Computed values

* hafnium oxide (HfO2) (No. 137): PBEsol average high-frequency dielectric constant 5.133, isotropically averaged refractive index n(λ → ∞) 2.266, extraordinary minus ordinary refractive index -0.104; vs experiment: HfO2 (phase not stated): electronic permittivity 4 (from refractive index squared), refractive index 1.95 (infrared)
* SrGaGeH (No. 156): PBEsol bulk modulus B_0 52 GPa
* Rb2NiP2 (No. 62): r²SCAN volume 28.6 Å³/atom
* ScYGaN3 (P3m1): PBE CBM effective mass 0.37 m_e
* B1 cesium hydride: LDA bulk modulus B_0 12 GPa; vs experiment: bulk modulus 8 GPa (powder, high-pressure X-ray diffraction)
* BiBr (C2/m): r2SCAN+rVV10 ΔE_f -0.53 eV atom⁻¹
* CuCoS4 (No. 14): r2SCAN, from the optical spectrum ω_p,intra 2.77 eV
* calcium peroxide (CaO2) (No. 194): HSE06 computed E_gap 4.12 eV